Calculated properties

When calcium carbonate (P321, trigonal) is calculated with r²SCAN, the C11 is 152 GPa, the C12 is 66.2 GPa, the C13 is 58.6 GPa, the C33 is 96.7 GPa, the C44 is 24.3 GPa and the C14 is 18.0 GPa.

We ran r2SCAN+rVV10 on La2NiSb4 (P-4m2, tetragonal) and found that its product of resistivity and electron mean free path along the least favourable axis is 135 ×10⁻¹⁶ Ω m².

We ran r²SCAN on Sc2HfSi2 (P4/mbm, tetragonal) and found that its position of the reflectivity dip is 710 nm and its R at the reflectance dip is 41 %.

We ran r²SCAN on Hf2Ge (P-62m) and found that its product of resistivity and electron mean free path along the least favourable axis is 64.3 ×10⁻¹⁶ Ω m².

When TiGeWO6 (P1, triclinic) is calculated with r2SCANh, of the electrons alone, at long wavelengths, the optical birefringence is 0.228 and the real part of the refractive index is 2.436.

When AmSi2O2N2 (P1) is calculated with r²SCAN, the absolute difference between majority- and minority-spin VBM energies is 3.75 eV and the fully spin-polarised energy range at the bottom of the conduction band is 0.53 eV.

We ran r2SCAN with HSE06 band edges on La replacing Hg in Cu2HgIn2S5 (Cm, monoclinic) (in the growth that favours it most) and found that its defect formation energy of the +1 charge state for EF at the valence band edge is 1.10 eV and its defect formation energy of the 0 charge state for EF at the valence band edge is 1.83 eV.

When Ti3Ni2Ir (Cmmm, orthorhombic) is calculated with r²SCAN, the electronic density of states N(EF) with SO coupling is 0.66 per eV per atom and the cohesive energy including spin-orbit coupling is 5.49 eV per atom.

We ran r2SCAN+rVV10 on La3SbSe2 (P-3m1, trigonal) and found that its shear modulus μ is 36.3 GPa, its Young's modulus of elasticity is 92.5 GPa, its lateral contraction ratio ν is 0.27, its ρ is 6.37 g/cm3, its bulk modulus (K) is 68.5 GPa and its universal anisotropy is 2.2.

We ran r²SCAN on HfCu9In2 (R-3m, rhombohedral) and found that its density of electronic states at εF is 0.50 per eV per atom.

When Nb4Cr2Al3C3 (C2/c, monoclinic) is calculated with r²SCAN, the C 2p orbital occupancy per atom is 3.2 and the occupied C 2p band centre relative to EF is -4.61 eV.

We ran HSE on the S 2p3/2 photoelectron line of Ta2Ni3S8 (Pbam, orthorhombic) and found that its BE relative to the VBM is 160.57 eV.

When a LaZn5 contact to Si(111) is calculated with r²SCAN, the γ_int is 0.50 J/m².

We ran r²SCAN on Mg2GaCr3S8 (R-3m, rhombohedral) (at 300 K) and found that its median mean free path of heat-carrying phonons is 130 nm, its median speed of heat-carrying phonons is 3.4 km/s and its median relaxation time τ of the heat carriers is 33 ps.

When C5H10N2O5 (C2/c, monoclinic) is calculated with r2SCAN+rVV10, the volume is 8.4 Å^3/atom. As measured, it has a volume of 8.90 Å³/atom (150 K, diffraction).

We ran r2SCAN + SOC on Tl2HgSnI4 (C2/m) and found that its valence-band spin splitting is 0.00 meV, its coefficient α of the SOC-induced valence-band spin splitting is 0.00 eV Å, its conduction-electron spin splitting is 0.00 meV and its spin-splitting parameter α of the conduction band is 0.00 eV Å.

When KTl2InF6 (P2_1/c, monoclinic) is calculated with r²SCAN, the heat of formation is -2.54 eV per atom.

We ran PET-OMat-S (machine-learned potential) on Sr2Zn2SiGe (P-6m2, hexagonal) and found that its volume is 24.7 Å^3/atom.

When RbFeInF6 (C2) is calculated with r2SCAN+U, the effective mass of electrons along the crystallographic b axis is 0.60 m₀, the electron effective mass along a is 0.60 m₀ and the electron effective mass along the c axis is 0.76 m₀.

When CrFe14Co (Cmmm, orthorhombic) is calculated with r²SCAN, the electric field gradient Vzz at Cr is 1.22 ×10²¹ V/m², the Cr-site field-gradient asymmetry parameter is 0.84, the magnitude of CQ(Cr) is 4.43 MHz, the highest nuclear quadrupole resonance frequency of chromium is 2.46 MHz, the electric field gradient Vzz at Co is 3.66 ×10²¹ V/m² and the Co-site field-gradient asymmetry parameter is 0.21.

We ran HSE on KTl2Ni2F7 (I4/mmm, tetragonal) and found that its magnitude of the largest Ni magnetic moment within atomic spheres is 1.74 μ_B.

We ran r2SCAN+U on Ce4Mn4O11 (Pm, monoclinic) and found that its total magnetic moment per atom is 0.21 μB/atom.

We ran r2SCAN+U+rVV10 on MnV2Br6 (C2/m, monoclinic) and found that its volume is 26.0 Å^3/atom.

When K2Pr4O2Cl9 (P21/m) is calculated with r2SCAN+rVV10, the net magnetic moment excluding 4f moments is 1 μB per formula unit and the magnetic polarization J with 4f moments omitted is 0.027 T.

When InSiTe3 (C2/m, monoclinic) is calculated with r2SCAN+rVV10, the average net Bader charge per In atom is 0.90 e, the average net Bader charge per Si atom is 0.72 e and the average net Bader charge per Te atom is -0.54 e.

When YbYAgS3 (C2/m) is calculated with r²SCAN, the imaginary part of the dielectric constant due to interband transitions at 0.5 eV is 8.3, the imaginary part of the dielectric constant due to interband transitions at 0.75 eV is 4.6, the imaginary part of the dielectric constant due to interband transitions at 1 eV is 4.0, the imaginary part of the dielectric constant due to interband transitions at 1.25 eV is 3.1, the imaginary part of the dielectric constant due to interband transitions at 1.5 eV is 2.1 and the imaginary part of the dielectric constant due to interband transitions at 2 eV is 1.4.

When Y2PdCu3 (Fmmm, orthorhombic) is calculated with r²SCAN, the Y 4d orbital occupancy per atom is 2.1, the occupied Y 4d band centre relative to EF is -2.46 eV, the Pd 4d orbital occupancy per atom is 9.4, the occupied Pd 4d band centre relative to EF is -3.38 eV, the Cu 3d orbital occupancy per atom is 9.7 and the occupied Cu 3d band centre relative to EF is -3.14 eV.

When CaRh2GeP (I4mm, tetragonal) is calculated with MACE-MPA-0 (machine-learned potential), the volume is 17.2 Å^3/atom.

When n-type carriers in α-quartz beryllium difluoride is calculated with r2SCAN + SOC, the S at carrier concentration 1e+18 cm⁻³ and T = 600 K is -528 μV/K, the S at carrier concentration 1e+19 cm⁻³ and T = 600 K is -331 μV/K and the S at carrier concentration 1e+20 cm⁻³ and T = 600 K is -149 μV/K.

We ran r2SCAN shifted to the HSE06 gap on wollastonite-type calcium metagermanate and found that its direct-transition absorption onset at α = 1 × 10⁴ cm⁻¹ is 5.65 eV, its calculated E_onset − Eg is 0.23 eV, its direct-transition absorption onset at α = 10 × 10⁴ cm⁻¹ is 6.43 eV, its direct optical absorption coefficient α at λ = 589 nm is 0.00 per μm and its ideal solar cell efficiency for a 0.5 μm thick absorber with direct absorption only is 0.0 %.

When Pr replacing In in ordered In0.5Al0.5N (Pmc2_1, orthorhombic) (in equilibrium with the phases into which the crystal would decompose) is calculated with r2SCAN with HSE06 band edges, the formation energy with the Fermi level at midgap is 1.16 eV.

When PmTb2HoN4 (P2/m, monoclinic) is calculated with r2SCAN shifted to the HSE06 gap, the static index of refraction (electronic only) is 3.31, the electronic dielectric constant is 10.9, the refractive index at 589 nm is 2.83, the long-wavelength birefringence is 0.013, the Δn at 589 nm is 0.010 and the direct-transition absorption onset at α = 1 × 10⁴ cm⁻¹ is 0.89 eV.